ZnSi2Bi2 (P21/c); r2SCAN+rVV10; V/N 25.5 Å^3/atom
Al$_3$NiIr$_2$Ti$_3$ (P$\bar{6}$2m), (0001)-plane biaxial strain: +3%; DFT (PBEsol); V/N 15.0 Å^3/atom
AlAg$_8$ (I4/mmm); r2SCAN meta-GGA; V/N 17.0 Å^3/atom
ordered Ba$_{0.25}$Sr$_{0.5}$Ca$_{0.25}$Te (P2/m), (100)-plane biaxial strain: +1%; r2SCAN+SOC; V/N 38.5 Å^3/atom
ordered FeTe$_{0.5}$Se$_{1.5}$ (Pm); r2SCAN+rVV10; V/N 17.5 Å^3/atom
CdCuSi$_3$Sb$_5$ (P1); r2SCAN+rVV10; V/N 27.6 Å^3/atom
CuLi$_4$P$_6$O$_{18}$ (P1); r2SCAN+U; V/N 13.5 Å^3/atom
Cu3Ta14S24 (P1); r2SCAN meta-GGA; V/N 18.0 Å^3/atom
VCa$_4$O$_5$ (C2/m); r2SCAN meta-GGA; V/N 12.8 Å^3/atom
Mo$_2$W$_3$Nb$_3$ (Cmm2), uniaxial [100] strain of +3%; r2SCAN meta-GGA; V/N 16.7 Å^3/atom
ordered Mg$_{0.4}$Cd$_{0.6}$Se$_{0.2}$Te$_{0.8}$ (R3m), (10$\bar{1}$0)-plane biaxial strain: +0.8%; PET-MAD-S 1.6 (machine-learned potential); V/N 33.5 Å^3/atom
FeSb2 (Pnnm); r2SCAN meta-GGA; V/N 21.1 Å^3/atom [experimental value: volume 20.32 Å³/atom (diffraction)]
PdZr$_3$Hf$_3$Sb$_2$ (P$\bar{6}$2m); r2SCAN meta-GGA; V/N 21.6 Å^3/atom
Mn$_6$WV$_5$ (Cmmm); r2SCAN meta-GGA; V/N 13.4 Å^3/atom
Ti3C2N (Immm), at 9 GPa; GFN1-xTB (tight binding); V/N 9.3 Å^3/atom
HgAg$_3$ (Pm$\bar{3}$m); r2SCAN meta-GGA; V/N 18.4 Å^3/atom